GaLiSi2O6 clinopyroxene (space group C2/c, #15), gallium-on-silicon antisite defect
functional: r2SCAN with HSE06 band edges
remark: The perfect crystal gains by a distortion that a defect or a carrier set off in another calculation, so it is probably unstable at 0 K, and these numbers are for the undistorted form
(−/0) CTL above the VBM: 1.46 eV
(−/0) CTL below the CBM: 5.06 eV

Ir5Ca2Si4 (space group Fmmm, #69)
functional: r²SCAN
spectral width of the hyperbolic regime: 0.10 eV
average imaginary part of the interband relative permittivity (800–2500 nm): 27

CoCaN3 (space group C2/m, #12)
functional: r²SCAN
Ca-projected ⟨ω_ph⟩: 200 cm^-1
Co-projected ⟨ω_ph⟩: 258 cm^-1
N-projected ⟨ω_ph⟩: 562 cm^-1

Ir6MoTi (space group P-6m2, #187)
functional: r²SCAN
DOS at the Fermi level: 0.44 per eV per atom

Au5Pd4 (space group I4/mmm, #139), (110) face
functional: r²SCAN
WF: 5.24 eV

dimethyltellurium diiodide (space group C2/c, #15)
functional: r2SCAN+rVV10 shifted to the HSE06 gap
index of refraction for b-polarized light (589 nm): 1.93
n(589 nm) at 40° from the a axis: 1.95
589 nm refractive index for polarization 46° off the c-axis: 4.29

Sn2TeMoS8 (space group P3m1, #156)
functional: rVV10
V/N: 22.4 Å³ per atom

Pd2MgAs (space group Pnma, #62)
functional: r²SCAN
ω_p: 2.78 eV
r.m.s. Fermi speed: 4.27 ×10⁵ m/s
bulk resistivity × electron mean free path: 29.0 ×10⁻¹⁶ Ω m²
lowest Drude plasma frequency: 2.15 eV
largest intraband plasma frequency: 3.30 eV
resistivity–mean free path product along the best axis: 20.2 ×10⁻¹⁶ Ω m²

BaCaCoO4 (space group P21/m)
functional: r2SCAN+U
remark: has imaginary modes; without LO-TO splitting
maximum zone-center phonon frequency (no LO-TO splitting): 745 cm^-1

BiSiTe3 (space group R-3, #148), at 600 K
functional: r2SCAN+rVV10
κ-weighted median phonon group velocity for transport along the most conductive direction: 1.2 km s⁻¹
median lifetime of heat-carrying phonons along the direction of highest thermal conductivity: 13 ps

α-MgH2 (space group P42/mnm)
functional: GGA-PBEsol
V/N: 10.0 Å³ per atom
experiment: volume = 10.27 Å³/atom (diffraction)

CuPdCo4 (space group P-6, #174), +0.8% uniaxial strain along [11-20]
functional: HSE06
remark: doubtful: the cells may be in different spin or electronic states, so their differences needn't come from the stated change
density of states within about 0.2 eV of the Fermi energy: 0.378 states/eV per atom
spin polarization around the Fermi energy: -29.54 %
maximum local spin moment: 2.209 Bohr magnetons

IOCl (space group P21/c)
functional: r2SCAN+rVV10
formation enthalpy: -0.22 eV per atom

ZnMg3Cd2S6 (space group P1, #1)
functional: MACE-MPA-0 (machine-learned potential)
formation enthalpy: -1.06 eV per atom

NiSeO2 (space group C2)
functional: r2SCAN+U+rVV10
V_zz(Se): -52.0 ×10²¹ V/m²
Se quadrupolar asymmetry parameter η_Q: 0.59

Bi3InBa3 (space group P63/m, #176)
functional: HSE06
theoretical minimum vertical gap between the valence and conduction bands: 1.37 eV
theoretical E_g (with SOC): 0.76 eV
theoretical lowest direct bandgap including spin-orbit interaction: 1.02 eV

Sn4Ni3 (space group C2/m, #12)
functional: r2SCAN+D4
formation enthalpy: -0.20 eV per atom
experiment: formation enthalpy = -0.2625 eV/atom

AgYP2S6 (space group P-31c, #163)
functional: r2SCAN+rVV10
phonon contribution to the Helmholtz free energy (T = 50 K): 45 meV/atom
phonon contribution to the Helmholtz free energy (T = 100 K): 40 meV/atom
phonon contribution to the Helmholtz free energy (T = 200 K): 23 meV/atom
phonon contribution to the Helmholtz free energy (T = 298 K): -5 meV/atom
phonon contribution to the Helmholtz free energy (T = 600 K): -128 meV/atom
phonon contribution to the Helmholtz free energy (T = 1000 K): -348 meV/atom

tetragonal ZrOS (space group P4/nmm)
functional: HSE06 with spin–orbit coupling
thermopower of the undoped material at 900 K assuming DOS-proportional scattering: -676 uV/K

Ba2N2Te (space group C2/m, #12)
functional: r2SCAN+rVV10
abs(C_Q) for N: 0.700 MHz
highest ν_NQR(N): 0.547 MHz
V_zz(Te): 5.58 ×10²¹ V/m²
Te quadrupolar asymmetry parameter η_Q: 0.15

m-hafnium oxide, nitrogen-fluorine pair (N_O–F_O)
functional: HSE06
metastable (+/2+) CTL above the VBM: 1.71 eV
metastable (+/2+) CTL below the CBM: 3.97 eV
metastable (0/+) CTL above the VBM: 1.22 eV
metastable (0/+) CTL below the CBM: 4.47 eV

Cs2BaPbCl6 (space group P21/c)
functional: r2SCAN+rVV10
formation enthalpy: -2.25 eV per atom

InSbSe4 (space group P2/m), at 300 K
functional: r2SCAN+rVV10
frequency ω at which the normalized cumulative κ_L reaches 50%: 45 cm^-1
frequency ω at which the normalized cumulative κ_L reaches 90%: 99 cm^-1

PtNiSc2Sb2 (space group Pm, #6)
functional: r²SCAN
ΔE_hull: 14 meV/atom
cohesive energy (E_coh): 5.05 eV per atom
theoretical density: 8.09 g/cm^3
formation energy per atom including spin-orbit coupling: -1.123 eV per atom

Mg5MnSb4 (space group P3m1)
functional: r2SCAN+rVV10 shifted to the HSE06 gap
theoretical E_onset − E_g: 0.52 eV
optical absorption edge at 10 μm⁻¹ (direct transitions only): 1.90 eV
absorption coefficient at 589 nm from direct transitions: 18 per μm
ideal PCE at 0.5 μm absorber thickness (direct transitions only): 18.0 %

PtSrO3 (space group Pnma, #62), (100) face
functional: r²SCAN
WF: 5.76 eV

MgNi5P3 (space group Cmcm)
functional: r²SCAN
V_zz(Mg): -0.29 ×10²¹ V/m²
Mg quadrupolar asymmetry parameter η_Q: 0.67
abs(C_Q) for Mg: 1.42 MHz
highest ν_NQR(Mg): 0.397 MHz

cubic dicalcium germanide
functional: DD-RSH-CAM with spin-orbit coupling
theoretical DD-RSH-CAM minimum direct gap minus fundamental gap: 0.03 eV

Ca2CdIrO6 (space group R-3)
functional: r²SCAN
m_n* parallel to the (001) plane: 2.9 m_e
electron effective mass along c: 2.2 m_e

Ta3Pb (space group I-42m)
functional: r²SCAN
a: 10.61 angstrom
c: 5.702 angstrom
theoretical density: 15.54 g/cm^3
average nearest-neighbor distance: 2.784 angstrom
min. Ta–1NN distance: 2.670 angstrom
maximum distance from Ta to its first-shell neighbors: 3.094 angstrom

In3MgK3Br8 (space group R-3m, #166)
functional: r2SCAN+rVV10
formation enthalpy: -1.38 eV per atom

MgAu (110) (Pm-3m)/PbS (100) (Fm-3m) junction
functional: r2SCAN+rVV10
shortest interatomic distance across the interface: 2.59 angstrom